DFT results

crystal; space group; case; method; K0 [GPa]; experimental value
Ho3InN; Pm-3m; -; r2SCAN meta-GGA; 98; -
cubic NiRhZnAl; No. 216; -; r2SCAN meta-GGA; 189; -
Sr2Sb2O7; Imma; -; r2SCAN meta-GGA; 149; -
orthorhombic YCu₂; No. 74; -; r2SCAN+D4; 91; -
triclinic Bi₇O₄(PO₄)₄; No. 2; -; r2SCAN meta-GGA; 72; -
rhombohedral RaSrSTe; No. 160; on the lattice of BaSrSTe; DFT (PBEsol); 47; -
tetragonal pentamolybdenum trisilicide; No. 140; -; r2SCAN meta-GGA; 256; bulk modulus = 242 GPa (single crystal, average of single-crystal elastic constants)
rhombohedral LaNi₂TaO₆; No. 146; -; HSE06 hybrid DFT; 144; -
trigonal NbVInC; No. 164; -; r2SCAN meta-GGA; 157; -
diindium pentatelluride(I); -; -; r2SCAN+rVV10; 19; -
rhombohedral YBO₃ (yttrium orthoborate); No. 167; -; r2SCAN meta-GGA; 148; YBO3 (monoclinic pseudo-vaterite, C2/c): bulk modulus = 164 GPa (high-pressure powder XRD)
tetragonal Ba₆O₅; No. 123; -; r2SCAN+rVV10; 60; -
monoclinic MnCrAlB₂; No. 12; -; HSE06 hybrid DFT; 262; -
monoclinic MnFeP₂; No. 11; -; r2SCAN meta-GGA; 141; -
monoclinic PdBi; No. 14; -; r2SCAN meta-GGA; 98; -
YIr2Al3; P6/mmm; -; r2SCAN meta-GGA; 155; -